Simulation summary

Task: estimate the LDA result for cubic KTaO3 (at 15 GPa).
Answer: mean atomic volume 11.6 Å^3/atom
When KTaO3 (Pm-3m) at ambient pressure is measured, the volume is 12.69 Å³/atom (298 K, diffraction).

Task: estimate the LDA result for TaNbP2 [P4/mmm] (remark: doubtful).
Answer: ⟨vF⟩ 6.207 10⁵ m/s

Task: estimate the r²SCAN result for PdPt3S4 [#47].
Answer: volumetric mass density 9.09 g/cm³, energy relative to the most stable decomposition products 1 meV/atom and cohesion energy 4.64 eV/atom

Q: What does PBEsol give for Pb2MoWO8 [#82]?
A: The hole conductivity effective mass (directional harmonic mean) is 1.358 m₀, the G_Hill is 26.06 GPa, the Young's modulus E in the Hill approximation is 70.02 GPa, the highest phonon frequency at q = 0 for the cell used in the calculation is 895.9 cm^-1, the mixing energy relative to PbWO4 and PbMoO4 in the I41/a structure is 0.192 meV/atom and the Poisson's ratio (Voigt–Reuss–Hill average) is 0.344.

Task: estimate the r²SCAN result for PaON [Pnma].
Answer: G 80.9 GPa and E-modulus 212 GPa

Q: What does PBE give for hexagonal VB2?
A: The density of states N(E) averaged over approximately EF ± 0.2 eV is 0.417 states/eV per atom and the ⟨vF⟩ is 4.794 10⁵ m/s.

Q: What does PET-OMat-S (machine-learned potential) give for HfVN2 [#160]?
A: The lowest optical-branch frequency at the BZ center (negative for an imaginary mode) is 121.0 cm^-1.

Q: What does r2SCAN+rVV10 give for CuHgTeBr [#51]?
A: The mean atomic volume is 28.5 Å^3/atom.

Task: estimate the PBEsol result for Mg2ZnO3 [#164] (+3% [0001] uniaxial strain, lateral dimensions fixed).
Answer: average electron effective mass 0.28 m₀

Q: What does r2SCAN+rVV10 give for Li11Si6As5Te22 [C2]?
A: The volumetric mass density is 4.78 g/cm³, the energy relative to the most stable decomposition products is 51 meV/atom and the cohesion energy is 3.10 eV/atom.

Task: estimate the r2SCAN, of the electrons alone, at long wavelengths result for Ba2Bi2O5 [Pbam].
Answer: n 2.500 and birefringence δ 0.058

Task: estimate the PBE result for B7O9F3 [#146].
Answer: E_form -2.46 eV/atom

Task: estimate the SCAN result for Cr [#229] (remark: doubtful).
Answer: mean atomic volume 11.1 Å^3/atom
Experiment gives it a volume of 11.99 Å³/atom (diffraction).

Task: estimate the r2SCAN, averaged at 300 K result for BaPbO2 [#15].
Answer: average effective mass of holes 1.07 m₀

Task: estimate the r²SCAN result for Ba2Pt3H12 [#139].
Answer: net magnetization 0.00 μB/atom

Task: estimate the PET-OMAD-S (machine-learned potential) result for VZn3 [#221].
Answer: G_Hill 68.49 GPa, Young's modulus E in the Hill approximation 175.2 GPa, elastic stiffness coefficient c11 196.4 GPa, elastic stiffness coefficient c12 99.92 GPa, elastic stiffness coefficient c44 86.62 GPa and Poisson's ratio (Voigt–Reuss–Hill average) 0.279

Task: estimate the PET-OMAD-S (machine-learned potential) result for MgZn2Te3 [P3m1] (remark: without LO-TO splitting).
Answer: highest optical phonon frequency at Γ 272 cm^-1

Task: estimate the PBEsol result for β-Sn [I41/amd] (+0.8% biaxial strain in the (001) plane) (remark: doubtful).
Answer: strain energy per atom 0.893 meV/atom

Task: estimate the r2SCAN+rVV10 result for CsAg [#221].
Answer: volumetric mass density 4.89 g/cm³, energy relative to the most stable decomposition products 139 meV/atom, cohesion energy 1.83 eV/atom and total DOS at the Fermi energy 0.03 per eV per atom

Q: What does r2SCAN+rVV10 give for Bi2Te3-type In2Te3?
A: The volumetric mass density is 6.57 g/cm³, the energy relative to the most stable decomposition products is 43 meV/atom, the cohesion energy is 2.93 eV/atom and the total DOS at the Fermi energy is 0.22 per eV per atom.
Experiment gives In2Te3 (F-43m) a cohesive energy of 2.72 eV per atom (heats of formation). Experiment gives In2Te3 (sphalerite, F-43m) a density of 5.8 g/cm³ (high-temperature form).

Q: What does r²SCAN give for KW2O6 [#83]?
A: The E_form is -2.38 eV/atom.

Q: What does r2SCAN+rVV10 give for Li5Ir2PdPt2 [P-6m2]?
A: The E_form is -0.38 eV/atom.

Q: What does PBEsol give for Si2GeSn [#115]?
A: The elastic stiffness coefficient c44 is 55.75 GPa, the Poisson's ratio (Voigt–Reuss–Hill average) is 0.231, the Vickers hardness (empirical model) is 6.888 GPa, the aggregate compressional wave velocity VP is 5.519 km/s, the polycrystalline shear wave velocity is 3.264 km/s and the Debye temperature from elastic wave velocities is 373.2 K.

Q: What does r²SCAN give for rhombohedral Ba2BiSbO6?
A: The electronic part of the relative permittivity at the r²SCAN level is 4.90.